r²SCAN+rVV10 predicts that CsKAuSb (P21/m) has a volume of 36.6 Å³ per atom.

CHGNet 0.3.0 (machine-learned potential) predicts that Ag3PS4 (Pmn2_1) (+1.5% equibiaxial strain in (001)) has a volume of 22.4 Å³ per atom. Experimentally, unstrained Ag3PS4 (Pmn21) has a volume of 21.32 Å³/atom (diffraction).

DFT-r2SCAN predicts that Ba4Au2BiP (Pmmm) has a volume of 33.3 Å³ per atom.

DFT-r2SCAN gives W10Pr5Si10C3 (Cmmm) a volume of 17.2 Å³ per atom.

vdW-DF-cx gives NbKO3 (P4mm) a volume of 12.9 Å³ per atom. When it is measured, the volume is 12.98 Å³/atom (diffraction).

MACE-MPA-0 (machine-learned potential) predicts that Ag3Nb (Fm-3m) has a volume of 18.3 Å³ per atom.

DFT-r2SCAN gives a random alloy of Hf2Si0.5Ga0.5 (I4/mcm) a volume of 19.1 Å³ per atom.

r²SCAN+rVV10 gives NaYP2Se6 (P-1) a volume of 25.0 Å³ per atom.

MACE-MPA-0 (machine-learned potential) gives ordered Cd0.75Zn0.25S0.75Se0.25 (P3m1) a volume of 25.6 Å³ per atom.

DFT-r2SCAN predicts that CrNiAs (Pnma) has a volume of 13.4 Å³ per atom. In the lab, CrNiAs (P-62m) shows a volume of 13.09 Å³/atom (diffraction).

DFT-r2SCAN gives MgRa2O2F2 (I4/mmm) a volume of 17.3 Å³ per atom.

rVV10 predicts that Zn2Ga2S5 (P-3m1) has a volume of 20.1 Å³ per atom.

DFT-PBEsol predicts that Al3Ni2Rh (P-3m1) has a volume of 12.3 Å³ per atom.

GFN1-xTB (tight binding) gives In6NP2As3 (P3m1) (-1% equibiaxial strain in (0001)) a volume of 25.1 Å³ per atom.

DFT-r2SCAN gives AlFeMoLi (F-43m) a volume of 12.3 Å³ per atom.

DFT-r2SCAN gives ZnRhRuHf (Pmmm) a volume of 15.0 Å³ per atom.